Compound  Space group  Case  lab value  Functional  Volume per atom [Å^3/atom]
RbKNa4P2  P4/mmm  -  -  r2SCAN  23.8
Ir1 Mn1 P1  F4̄3m  -  -  r2SCAN  15.3
Ce3TiBi5  P63/mcm  -  -  r²SCAN+rVV10  28.6
Nb1 Rb1 S1 Se2  Cmc2₁  -  -  r²SCAN+rVV10  27.5
Al1 Br4 Rb1  Pnma  -  -  r²SCAN+rVV10  34.7
Ga1 In1 S2  P1̄  -  -  r²SCAN+rVV10  22.7
H₄Si₆CO₁₂  R3̄m  -  -  r2SCAN  17.2
B2 HfRu  Pm-3m  -  volume 16.77 Å³/atom (diffraction)  r2SCAN  16.8
Ba1 Br1 H1 S1  R3m  -  -  r²SCAN+rVV10  29.9
C15 CaNi₂  -  -  -  revPBE  16.0
Cs2 Mn1 O3  C2/c  -  -  r²SCAN+U  19.8
VBr₂ (vanadium dibromide)  P3̄m1  -  -  r²SCAN+U+rVV10  25.6
Al1 Li1 O6 Si2  P1  -  Al1 Li1 O6 Si2 (C2/c): volume 9.71 Å³/atom (293 K, diffraction)  r²SCAN+D4  14.7
O16 Rb4 Si4 Ti3  R3m  -  -  r2SCAN  16.4
As2 Nb3 Se5  I4̄3m  -  -  HSE06  18.7
InN (indium(III) nitride)  Cmc2₁  -  InN (P63mc): volume 15.39 Å³/atom (diffraction)  PBEsol  15.5
C2 Nb1 Ti1  P4/mmm  -  -  PBEsol  10.5
TaFeB  P-62m  -  -  PBE  11.0
Ag4 Br1 Cu1 I4  P2₁  -  -  r²SCAN+rVV10  31.8
K2B2TeO6  R-3m  -  -  r2SCAN  13.3
Co1 Fe2 Rh1  Fm3̄m  -  -  PBE  12.6
Ag2 Pb1 Sn1 Te4  I4̄  (001) plane strained biaxially by +1.6%  -  PET-OMAD-S (machine-learned potential)  36.0
Cl1 Nb1 S1  Pmmn  -  -  vdW-DF3-opt2  19.3
C (carbon)  Fd3̄m  (001) plane strained biaxially by -1.6%  unstrained C (Fd-3m): volume 5.67 Å³/atom (323 K, diffraction)  PBEsol  5.4
As2 Ba2 S6 Sn1  P3̄  -  -  r2SCAN  28.0
Br1 Lu1 S1  Pmmn  -  -  r2SCAN  29.5
MgCo4BeSi2  P4/mmm  -  -  r2SCAN  10.4
Dy2 Mg1 Si2  P4/mbm  -  volume 21.36 Å³/atom (diffraction)  r2SCAN  21.5
Ag1 Au3 Rb4  Im3̄m  -  -  r²SCAN+rVV10  33.4
B2 ruthenium monoaluminide  Pm3̄m  under 2.5 GPa pressure  RuAl (Pm-3m) at ambient pressure: volume 13.39 Å³/atom (diffraction)  r2SCAN  13.1
Ga1 O6 Sb2 Sc1  R3  -  -  r²SCAN+rVV10  15.3
NbC (niobium(IV) carbide)  P6₃/mmc  -  NbC (Fm-3m): volume 11.16 Å³/atom (diffraction)  PBEsol  11.0